First-principles data

cubic ZrMo2(100)/hexagonal GaN(11-20) interface / r2SCAN+rVV10 (remark: this method failed a lab check: work of separation) / work of separation 3.50 J/m²
Sc3InS6 in R3 / r²SCAN / gap slope with pressure -5.2 meV/GPa / calculated gap slope with log volume 0.45 eV / calculated least direct gap slope with log volume -0.67 eV / hydrostatic bulk modulus 86.2 GPa
tetragonal lanthanum vanadate / LDA+U / volume 14.6 Å³/atom [experiment: LaVO4 (P21/c): volume = 13.91 Å³/atom (diffraction)]
monoclinic InMnO6Te in Pc / r2SCAN+U / bulk over shear modulus 2.37 / longitudinal sound speed 6.64 km/s / transverse sound speed 3.45 km/s / mean sound speed 3.86 km/s / Debye temperature 508 K / minimum lattice thermal conductivity 1.5 W/(m K)
orthorhombic Pb2SSe2Sn in Imm2 / SevenNet-l3i5 (machine-learned potential) / lowest optical phonon at the zone centre (negative if imaginary) -45.99 cm⁻¹
Bi4GeSe7 in P-3m1 / HSE06 + SOC / undoped conductivity over relaxation time (a, 300 K) 0.0088 ×10¹⁸ per Ω m s / undoped conductivity over relaxation time (a, 600 K) 0.26 ×10¹⁸ per Ω m s / undoped conductivity over relaxation time (a, 900 K) 1.2 ×10¹⁸ per Ω m s
orthorhombic germanium diselenide (GeSe2) in Fdd2 / HSE / calculated band gap 2.48 eV [experiment: GeSe2 (amorphous): optical gap = 2.25 eV]
trigonal PdPt2Se6 in P-31m, P-31m-ordered, unlike-pair fraction 67% / rVV10 / volume 21.6 Å³/atom
hexagonal BH3Mg3O6 in P63/m / r²SCAN / electron Frohlich coupling 2.92 / electron polaron binding 258 meV / electron polaron mass 1.5 m_e / mean longitudinal polar phonon 85 meV
perovskite lanthanum indate(100), top layer 2 O, then LaO / r²SCAN / filled surface states above valence top 0.18 eV / empty surface states below conduction bottom 0.55 eV / tensile surface stress averaged over directions 1.0 N/m
orthorhombic S2Sc2Te in Immm, biaxially strained by +1.5% in the (100) plane / TASK / calculated band gap 1.48 eV
orthorhombic dicobalt nitride (Co2N) in Pnnm / r²SCAN / shear modulus 98 GPa / Young's modulus 252 GPa
Na2AgBiS4 in P4/n, P-4 order with 33% unlike pairs / HSE / calculated band gap 0.31 eV
monoclinic BaMoS3 in P21/c / r²SCAN / density 4.74 g/cm³
rhombohedral Ir3RhY2 in R-3m / GGA-PBEsol / density of states within about 0.4 eV of the Fermi level 0.740 states/eV per atom
a-Ta0.71Ti0.17Ge0.12O2.355 / r2SCAN+rVV10 (remark: a learned potential made the glass; this method failed its lab check; its conductivities tend to be low) / Allen-Feldman thermal conductivity (100 K) 0.348 W/(m K) / Allen-Feldman thermal conductivity (150 K) 0.466 W/(m K) / Allen-Feldman thermal conductivity (200 K) 0.551 W/(m K) / Allen-Feldman thermal conductivity (250 K) 0.614 W/(m K) / Allen-Feldman thermal conductivity (400 K) 0.725 W/(m K) / Allen-Feldman thermal conductivity (500 K) 0.763 W/(m K)
orthorhombic CsPPbS4 in Pnma / r2SCAN+rVV10 / density 4.30 g/cm³
orthorhombic LaRh5 in Imma / r²SCAN / volume 17.3 Å³/atom
a-Ge0.44Si0.22Se0.34 / r2SCAN+rVV10 (remark: a learned potential made the glass) / density 4.39 g/cm³
cubic CaSn3(100) in Pm-3m, top layer half a layer of Sn, then CaSn / r²SCAN / tensile surface stress averaged over directions 0.2 N/m
ordered Hf0.5Zr0.5O2 in I41/a / DFT-LDA / energy of mixing from HfO2 and ZrO2 in the P42/nmc structure 1.101 meV/atom
cubic NTlYb3 in Pm-3m / r²SCAN / net spin moment (with spin-orbit coupling) 0.86 μB per formula unit
Sc2RhCu in Pmma / r²SCAN / states at the Fermi level per eV per atom of its element (Sc 3d) 0.52 / states at the Fermi level per eV per atom of its element (Rh 4d) 0.30 / states at the Fermi level per eV per atom of its element (Cu 3d) 0.10
orthorhombic Au2Ca3Ga9 in Immm / r²SCAN / permittivity at 633 nm (ε1) -6.2 / permittivity at 633 nm (ε2) 31